r2SCAN+rVV10 run on monoclinic LaSe2 (lanthanum diselenide) (P21/c) finished: bulk modulus = 68 GPa
r2SCAN + SOC run on WSb2O6 (P21) finished: r2SCAN gap with the coupling = 1.97 eV [experimental value: WSb2O6 (P-1): band gap = 2.38 eV (nanostructure, UV-vis absorption edge of a suspension)]
EV93 run on FeNi5 (P4/mmm) finished: net magnetic moment = 0.97 μB per atom
r2SCAN+rVV10 run on rhombohedral U3LiRb3S8 (R-3m) finished: net magnetic moment = 0.40 μB per atom
r2SCAN meta-GGA run on orthorhombic InCoCa (Pnma), at p = 1.5 GPa finished: lattice constant a = 7.152 Å, lattice constant b = 4.259 Å, lattice constant c = 7.961 Å, density = 5.858 g/cm³, mean distance to the nearest neighbour = 2.759 Å, shortest distance from Ca to its first shell of neighbours = 2.991 Å
r2SCAN meta-GGA run on GaSn4 (C2/m) finished: colour CIELAB (L*) = 95, colour CIELAB (a*) = 0.00, colour CIELAB (b*) = 0.00, colour CIELAB (C*) = 0.00
r2SCAN meta-GGA run on tetragonal Cu2SrSb2 (P4/nmm) finished: volume = 22.4 Å³ per atom
r2SCAN meta-GGA run on rhombohedral SnInFe3S2 (R-3m) finished: reflectance (450 nm) = 41 %, reflectance (550 nm) = 41 %, reflectance (633 nm) = 45 %, reflectance (650 nm) = 46 %
HSE06+D3 run on La2O2Te (I4/mmm) finished: formation energy = -3.26 eV per atom
r2SCAN meta-GGA run on tetragonal ZnAuAgCu (I-4m2) finished: permittivity at 633 nm (ε1) = -17, permittivity at 633 nm (ε2) = 2.1
r2SCAN meta-GGA run on CsCuF4 (I4/mcm) finished: mean Bader charge (Cs) = 0.96 e, mean Bader charge (Cu) = 1.57 e, mean Bader charge (F) = -0.63 e
r2SCAN meta-GGA run on orthorhombic Al2Ta (Pnma) finished: mean Bader basin volume (Ta) = 22.0 Å³, mean Bader basin volume (Al) = 13.0 Å³
r2SCAN meta-GGA run on Y2PtAg3 (Pmm2) finished: width of hyperbolic range = 0.00 eV, mean interband ε2 from 800 to 2500 nm = 36
r2SCAN meta-GGA run on tetragonal AgRhZr4 (P4/mmm) finished: field gradient Vzz (Rh) = -4.24 ×10²¹ V/m², field gradient's asymmetry (Rh) = 0.00, field gradient Vzz (Ag) = -5.67 ×10²¹ V/m², field gradient's asymmetry (Ag) = 0.00
r2SCAN meta-GGA run on α-PbO2-type germanium dioxide, (001) biaxial strain, ε = -0.75% (remark: without LO-TO splitting) finished: highest zone-center phonon frequency = 836 cm⁻¹ [experimental value: unstrained GeO2 (rutile, P42/mnm): highest zone-centre phonon = 870 cm⁻¹ (single crystal, B2g, Raman)]
r2SCAN+rVV10 with HSE06 band edges run on Cs (110) contact to La2O2S (01-11) (remark: this method failed a lab check: a barrier's change between two metals on one substrate) finished: electron barrier = 0.389 eV, hole barrier = 3.69 eV
r2SCAN+rVV10 with HSE06 band edges run on WTe2/WTeS vdW heterojunction (remark: this method failed a lab check: barrier for holes) finished: hole barrier from the lower sheet into the upper = -1.222 eV
DFT (PBEsol) run on tetragonal In2RhIr (P4/mmm) finished: density of states within about 0.4 eV of the Fermi level = 0.448 states/eV per atom, highest zone-centre vibration of the computed cell = 208.0 cm⁻¹, energy of mixing from RhIn and IrIn in the Pm-3m structure = -9.354 meV/atom
r2SCAN meta-GGA run on orthorhombic AlZnLa2 (Pmm2) finished: elastic constant (C11) = 65.1 GPa, elastic constant (C12) = 30.5 GPa, elastic constant (C13) = 36.7 GPa, elastic constant (C22) = 52.7 GPa, elastic constant (C23) = 26.9 GPa, elastic constant (C33) = 87.1 GPa
r2SCAN meta-GGA run on C0.969Si0.031 (Fd-3m), random alloy finished: volume = 5.9 Å³ per atom
r2SCAN+rVV10 run on rhombohedral U3SrCs2Se8 (R3m) finished: net magnetic moment = 0.43 μB per atom
r2SCAN with HSE06 band edges run on tetragonal WSc2O6 (P42/mnm), F-for-O substitution (FO), Wyckoff position 4f (0.29, 0.29, 0), growth conditions most favorable for the defect (remark: further charges may be stable) finished: formation energy with Fermi level at valence band top (charge +1) = -2.63 eV, formation energy with Fermi level at valence band top (charge 0) = 0.56 eV
DFT (PBEsol) run on trigonal Y4In3BN8 (P3m1), at p = 2.5 GPa finished: computed smallest direct gap = 0.512 eV
r2SCAN meta-GGA run on La2NiPaS5 (Cmc21) finished: field gradient Vzz (Ni) = 3.57 ×10²¹ V/m², field gradient's asymmetry (Ni) = 0.44, quadrupole coupling size (Ni) = 14.0 MHz, highest NQR line (Ni) = 7.22 MHz
r2SCAN meta-GGA run on Cs3SrPtBi (Pmn21) finished: volume = 43.7 Å³ per atom
HSE06 hybrid DFT run on wurtzite gallium nitride, N–H defect pair (N_i–H_i) (remark: shallow levels aren't counted) finished: highest stable charge = 2 e, lowest stable charge = 0 e
r2SCAN+U run on orthorhombic Mo2Y5O12 (Pmn21) finished: rms displacement along one axis at 0 K (Y) = 0.035 Å, rms displacement along one axis at 0 K (Mo) = 0.032 Å, rms displacement along one axis at 0 K (O) = 0.055 Å
PBEsol+SOC run on Hf2VS5Te (P3m1) finished: net magnetic moment = 0.13 μB per atom
r2SCAN meta-GGA run on monoclinic La2SiO5 (lanthanum oxyorthosilicate) (C2/c) finished: electron Frohlich coupling = 3.98, electron polaron binding = 211 meV, hole Frohlich coupling = 8.39, mean longitudinal polar phonon = 50 meV
r2SCAN+rVV10 run on orthorhombic SnBaS3 (Pnma) finished: shear modulus = 29.8 GPa, Young's modulus = 76.0 GPa, Poisson ratio = 0.27, density = 4.79 g/cm³, hydrostatic bulk modulus = 55.6 GPa, universal anisotropy index = 0.34 [experimental value: SnBaS3 (monoclinic): density = 4.14 g/cm³ (experimental)]
r2SCAN meta-GGA run on trigonal ZnCoKH6 (P312) finished: energy above hull = 0.0 meV/atom, cohesive energy = 2.50 eV/atom, density = 2.93 g/cm³
MACE-MPA-0 (machine-learned potential) run on cubic SbBi3 (Im-3m) (remark: without LO-TO splitting) finished: highest zone-center phonon frequency = 27 cm⁻¹